Computed values

Calculations on La2GaSn2 (space group Pmc21) with DFT-r2SCAN yield a mass per unit volume of 6.63 g/cm³, an energy above the lowest-energy combination of other phases of 69 meV per atom, an E_coh of 4.22 eV per atom and a Fermi-level density of states of 0.68 per eV per atom.

With HSE06@PBE, we obtain for GaAlO3 (space group R3m) (+1% biaxial strain in the (0001) plane, other dimensions held) a computed E_g of 3.49 eV. When GaAlO3 (alloy, R-3c) is measured, the band gap is 6.45 eV (film, XPS energy-loss onset).

Calculations on LuAlO3 (lutetium orthoaluminate) (space group Pnma) with DFT-r2SCAN yield a mass per unit volume of 8.37 g/cm³, an energy above the lowest-energy combination of other phases of 8 meV per atom and an E_coh of 6.90 eV per atom. In the lab, it shows a density of 8.3 g/cm³ (perovskite, single crystal, Ce-activated).

Calculations on Zn2STe (space group P3m1) (at 2 GPa) with DFT-PBEsol yield a lattice parameter along the a axis of 3.994 Å, a c-axis length of 6.587 Å, a mass per unit volume of 5.301 g/cm³, a mean nearest-neighbour distance of 2.379 Å, a min. S–1NN distance of 2.293 Å and a first-shell S bond distance (max.) of 2.391 Å.

Calculations on threefold-coordinated oxygen vacancy adjacent to Zr and Al in polar HfO2 at Δμ(O) = −2 eV with VASP (PBEsol, Makov-Payne) yield a thermal ionization energy of the first trapped electron of 1.31 eV, a relaxation energy E_rel of the first electron of 0.986 eV, an optical ionisation energy of the first captured electron of 2.30 eV, a correlation energy (U) of 0.397 eV and a BE of 1.24 eV.

With PBEsol+D3(BJ), we obtain for CsSnAs (space group P63mc) an average electron effective mass of 0.17 m0.

Calculations on PaIO6 (space group R-3) with DFT-r2SCAN yield a net magnetic moment μ of 0.00 μ_B/atom.

With r2SCAN+rVV10, we obtain for AgTiI5 (space group I-4) a net magnetic moment μ of 0.00 μ_B/atom.